DFT results

formula & symmetry & system & functional & result & lab value \\
\hline
3R-copper indium oxide & - & - & DFT (PBE) & second-order elastic constant C33 302.6 GPa; second-order elastic constant C44 18.23 GPa; ν (Hill average) 0.364; vL (polycrystal) 5.237 km/s; vt (polycrystal) 2.423 km/s; Debye temperature derived from elastic moduli 334.9 K & - \\
TlGaO2 & R32 & - & HSE06 hybrid DFT & theoretical bandgap 3.17 eV & - \\
(100)-oriented CoNiSi2 surface & P2_1 & 13.2 Å thick film & DFT (PBEsol) & avg. NN distance rNN 2.263 Å; slab thickness between the outermost nuclei 12.39 Å; minimum distance between any two atoms 2.190 Å & - \\
YCo5 & P6/mmm & - & DFT (PBEsol) & total magnetic moment per atom 1.14 Bohr magnetons per atom & saturation moment per atom = 1.388 μB \\